Calculated properties

We ran r2SCAN+DMFT at 600 K with a fixed double counting on Ni10ZnP3 (P-3m1) and found that its magnetic-ion share of the DMFT DOS at the gap edge where that share is smaller (0 if gapless or if a wide band sets the gap) is 0.00 %.

We ran r2SCAN with spin–orbit coupling on Ca2ZnN2 (I4/mmm) (remark: The undoped crystal's own electrons and holes change the coefficient by 10 μV/K or more up to 10¹⁹ per cm³ at 900 K, and the second set's often at heavier doping and lower temperature too. Those values hang on the gap, and on giving electrons and holes the same relaxation time. r2SCAN usually makes a gap too narrow. HSE06 gives these bands a gap of 1.63 eV) and found that its undoped Seebeck coefficient α at 600 K (scattering rate ∝ DOS) is 293 uV/K and its undoped Seebeck coefficient α at 900 K (scattering rate ∝ DOS) is 139 uV/K.

We ran r2SCAN with the coupling to phonons on hexagonal AgBaGe (No. 194) (spin-orbit: if heavy) and found that its linear specific heat coefficient γel (r2SCAN, incl. any SOC correction) is 9.16 mJ/(mol K²).

When monoclinic InLa₃Ni (No. 12) is calculated with r²SCAN, the N_5d(EF) of La in states/(eV·La atom) is 0.76, the N_4f(EF) of La in states/(eV·La atom) is 0.085, the N_3d(EF) of Ni in states/(eV·Ni atom) is 0.21, the N_5s(EF) of In in states/(eV·In atom) is 0.036 and the N_5p(EF) of In in states/(eV·In atom) is 0.40.

When orthorhombic Cr₂Pd₃Pt₃ (No. 47) is calculated with r²SCAN, the ρ × λ (worst axis) is 8.47 ×10⁻¹⁶ Ω m².

We ran r2SCAN+U on CrAsO4 (Cmcm) and found that its electron effective mass is 1.00 mₑ.

We ran r2SCAN+rVV10 on orthorhombic Ag₂Cl₄RbTl (No. 23) and found that its hull distance is 39 meV per atom, its cohesive energy is 3.02 eV/atom, its density is 4.89 g cm⁻³ and its formation energy with SOC is -1.154 eV/atom.

When orthorhombic In₂Pd₃Sb (No. 63) is calculated with r²SCAN, the unscreened plasma energy of the conduction electrons is 5.35 eV, the minimum principal-axis bare plasma energy ħω_p,min is 4.72 eV, the lowest plasmon energy is 11.40 eV, the −Re(ε)/Im(ε) at a wavelength of 633 nm is 0.72 and the absorptance averaged over the solar spectrum in the opaque limit is 31 %.

When beta-MgMoO₄ is calculated with r²SCAN, the atomic volume is 13.4 Å³ per atom. In the lab, it shows a volume of 13.23 Å³/atom (293 K, diffraction).

When orthorhombic B₄Hf₂Ru₅ (No. 55) is calculated with r²SCAN, the real part of the dielectric function at 633 nm is 18 and the imaginary permittivity ε″ at 633 nm is 19.

When VFe5C2 (P21) is calculated with r²SCAN (remark: doubtful), the density is 7.428 g cm⁻³, the mean NN distance is 2.029 Å, the lattice constant a is 4.583 Å, the lattice constant b is 6.619 Å, the unit cell dimension c is 5.221 Å and the cell angle beta (conventional cell) is 90.42 degrees.

When a tin atom occupying a bismuth lattice site in monoclinic Bi₁₀Mo₃O₂₄ (No. 5) (4c site at fractional coordinates (0.24, 0.48, 0.81), growth optimized for forming this defect) is calculated with r2SCAN with HSE06 band edges, the E_form at the VBM (q = 0) is 1.87 eV and the E_form at the VBM (q = -1) is 3.52 eV.

When cubic Au₄BiCa₄Sb₃ (No. 215) (in the Sr₄Au₄BiSb₃ lattice) is calculated with GGA-PBEsol, the lowest q = 0 optical phonon frequency ν_opt (minus sign if imaginary) is 41.70 cm^-1.

We ran HSE06+D3(BJ) on orthorhombic NdTe₃ (No. 63) and found that its calculated bandgap is 0.00 eV.

When a selenium vacancy defect in monoclinic SSc₂Se₂ (No. 12) (under the most favorable growth conditions for the defect) is calculated with r2SCAN with HSE06 band edges (remark: further charges may be stable), the defect formation energy E^f for a mid-gap Fermi level is 1.27 eV.

We ran r²SCAN on the (110) surface of Sr5Co2N4 (P4/ncc) (ending in half a plane of Sr over CoN2, from the bulk band edges) and found that its surface ionization potential (IP) is 3.09 eV.

We ran r2SCAN+rVV10 on monoclinic AsAuTe₂Y₄ (No. 10) and found that its density of states at the Fermi energy including spin-orbit interaction is 0.57 per eV per atom.

When Li3AmO4 (I4/mmm) is calculated with r²SCAN, the energy separation to the next valence band of the same spin is 0.00 eV.

When the (110) surface of Mg3Ir2Ag (P4/mmm) (4.5 Å film) is calculated with GGA-PBEsol (remark: doubtful), the N(E) within ~0.2 eV of EF is 0.920 states/eV per atom.

When BeF₂(101̄0) on top of P₂O₅(100) is calculated with r2SCAN+rVV10, the shortest nearest-neighbor distance across the interface is 1.69 Å.

We ran r²SCAN on monoclinic Ag₃O₈PtRh₃ (No. 12) and found that its Bader partial charge averaged over Ag sites is 0.57 e, its Bader partial charge averaged over Pt sites is 1.57 e, its Bader partial charge averaged over Rh sites is 1.37 e and its Bader partial charge averaged over O sites is -0.92 e.

When Si5C3 (I-42m) is calculated with HSE, the calculated widest DOS gap near the Fermi level EF is 0.865 eV and the calculated highest occupied to lowest unoccupied eigenvalue gap is 0.865 eV.

We ran SevenNet-0 (machine-learned potential) on cubic C₄CuInN₄ (No. 215) and found that its atomic volume is 22.9 Å³ per atom.

When triclinic Mn₂O₅P (No. 2) is calculated with r2SCAN+U shifted to the HSE06 gap, the refractive index at 589 nm at 15° to the c axis is 1.77, the refractive index n at 27° from [010] (λ = 589 nm) is 2.09 and the n (λ = 589 nm, E at 28° to a) is 3.03.

We ran r²SCAN on monoclinic Fe₂Mn₆Pd (No. 12) (remark: not the ground state; doubtful) and found that its calculated bandgap is 0.00 eV.

We ran r2SCAN+rVV10 with HSE06 band edges on a bromine vacancy defect in triclinic C₆H₃N₂SBr (No. 2) (Δμ from equilibrium with the host's decomposition products) (remark: further charges may be stable) and found that its defect formation energy E^f for a mid-gap Fermi level is 2.38 eV.

We ran r²SCAN on PtTi4S8 (C2/m) and found that its atomic volume is 18.2 Å³ per atom.

When orthorhombic As₂B₅PSb₂ (No. 44) is calculated with HSE, the atomic volume is 14.8 Å³ per atom.

We ran r²SCAN on tetragonal InPd₁₂Sn₃ (No. 123) and found that its CIE 1976 lightness is 85, its redness (a*) is 0.00, its CIELAB b* is 3 and its CIELAB chroma C* is 3.

When rhombohedral As₄HgIn₄Se (No. 160) (at T = 300 K) is calculated with r2SCAN+rVV10, the frequency ω at which the normalized cumulative κL reaches 50% is 51 cm^-1 and the frequency ω at which the normalized cumulative κL reaches 90% is 99 cm^-1.

When the InAs/Zn₀.₆₂₅Mg₀.₃₇₅Se₀.₅₆₂₅Te₀.₄₃₇₅ heterojunction (substrate: InAs(110)) is calculated with HSE06 with spin–orbit coupling (remark: this method failed a lab check: barrier for electrons), the conduction band offset (Zn₀.₆₂₅Mg₀.₃₇₅Se₀.₅₆₂₅Te₀.₄₃₇₅ relative to InAs) is 0.994 eV.

We ran r²SCAN on a (123) slab of orthorhombic Li₄N₃Sb (No. 73) and found that its specific surface energy is 1.22 J/m2.